Simulation summary

Calculations on MnS<sub>2</sub> (No. 122) with r2SCAN+rVV10 yield a bulk modulus of 23 GPa. In the lab, MnS2 (hauerite, Pa-3) shows a bulk modulus of 76 GPa (static compression).

Calculations on Sr<sub>6</sub>In<sub>2</sub>Ga (No. 69) with r2SCAN meta-GGA yield a bulk modulus of 20 GPa.

With r2SCAN+rVV10, we obtain for Ag<sub>2</sub>HgGeSe<sub>2</sub>S<sub>2</sub> (No. 5) a bulk modulus of 41 GPa.

With r2SCAN meta-GGA, we obtain for Sc<sub>4</sub>Ir<sub>2</sub>In<sub>5</sub> (No. 10) a bulk modulus of 81 GPa.

Calculations on scheelite-type YCrO<sub>4</sub> with r2SCAN+U yield a bulk modulus of 156 GPa. Experimentally, it has a bulk modulus of 151 GPa (powder, XRD in diamond-anvil cell).

With r2SCAN meta-GGA, we obtain for Nb<sub>3</sub>Cu (No. 129) a bulk modulus of 173 GPa.

With r2SCAN+rVV10, we obtain for Al<sub>4</sub>SnSb<sub>2</sub>Se (No. 121) a bulk modulus of 55 GPa.

Calculations on Pt<sub>2</sub>CuSn (No. 139) with r2SCAN meta-GGA yield a bulk modulus of 196 GPa.

With r2SCAN meta-GGA, we obtain for ZnGa4As4S (R3m) a bulk modulus of 73 GPa.

With r2SCAN+rVV10, we obtain for WO<sub>2</sub>F<sub>2</sub> (No. 63) a bulk modulus of 55 GPa.

Calculations on TiNiAl2 (P4/mmm) with r2SCAN meta-GGA yield a bulk modulus of 144 GPa.

Calculations on LaB<sub>6</sub> (No. 221) with r2SCAN meta-GGA yield a bulk modulus of 181 GPa. Experiment gives LaB6 (Pm-3m) a bulk modulus of 164 GPa (CaB6 type).

Calculations on HfTiPdAg (No. 99) with r2SCAN meta-GGA yield a bulk modulus of 130 GPa.

Calculations on schreibersite (Fe<sub>3</sub>P) with PBE+U yield a bulk modulus of 86 GPa. Experiment gives it a bulk modulus of 162.1 GPa (single crystal, 300 K, single-crystal XRD in a diamond anvil cell with neon).

With r2SCAN meta-GGA, we obtain for MnFe<sub>3</sub>B<sub>3</sub> (No. 62) a bulk modulus of 238 GPa.

With r2SCAN+rVV10, we obtain for TaMo<sub>2</sub>Te<sub>4</sub>Se<sub>2</sub> (No. 160) a bulk modulus of 42 GPa.

Calculations on FeAuZn6 (P4/mmm) with r2SCAN meta-GGA yield a bulk modulus of 116 GPa.

Calculations on MnO<sub>2</sub> (No. 87) with r2SCAN+U yield a bulk modulus of 139 GPa. Measurements on MnO2 (phase not stated) find a bulk modulus of 340 GPa (polycrystal, adiabatic, Birch-Murnaghan fit, initial density 4.31 g/cm3, shock-wave Hugoniot).

Calculations on CuSc<sub>5</sub>Se<sub>4</sub> (No. 87) with r2SCAN meta-GGA yield a bulk modulus of 81 GPa.

With r2SCAN meta-GGA, we obtain for Sr<sub>2</sub>IrPdAl<sub>4</sub> (No. 38) a bulk modulus of 61 GPa.

Calculations on Sr<sub>3</sub>AsN (No. 62) with r2SCAN+rVV10 yield a bulk modulus of 53 GPa.

Calculations on BaLa<sub>2</sub>Ti<sub>3</sub>O<sub>10</sub> (No. 63) with r2SCAN meta-GGA yield a bulk modulus of 139 GPa.

With r2SCAN meta-GGA, we obtain for BaCu2S2 (I41/amd) a bulk modulus of 42 GPa.

Calculations on MgNi<sub>4</sub>O<sub>5</sub>(O<sub>2</sub>)<sub>2</sub> (No. 13) with r2SCAN meta-GGA yield a bulk modulus of 82 GPa.

Calculations on MnFeB<sub>2</sub> (No. 11) with r2SCAN meta-GGA yield a bulk modulus of 235 GPa.

Calculations on Y<sub>3</sub>Pd<sub>20</sub>P<sub>6</sub> (No. 225) with r2SCAN meta-GGA yield a bulk modulus of 165 GPa.

Calculations on Sc2SiS (R-3m) with r2SCAN meta-GGA yield a bulk modulus of 85 GPa.

Calculations on HfV<sub>3</sub>C (No. 62) with r2SCAN meta-GGA yield a bulk modulus of 202 GPa.

Calculations on Sc3Ir2Ga (P4/mmm) with PET-OMAD-S (machine-learned potential) yield a bulk modulus of 125 GPa.

With SevenNet-l3i5 (machine-learned potential), we obtain for NbRuIrCu (No. 47) (remark: doubtful: it relaxed to a cell whose proportions differ from the given one's by over 8%) a bulk modulus of 270 GPa.

With r2SCAN meta-GGA, we obtain for Fe<sub>3</sub>Ir (No. 225) a bulk modulus of 222 GPa.

With r2SCAN meta-GGA, we obtain for Ni<sub>2</sub>N (No. 123) a bulk modulus of 248 GPa.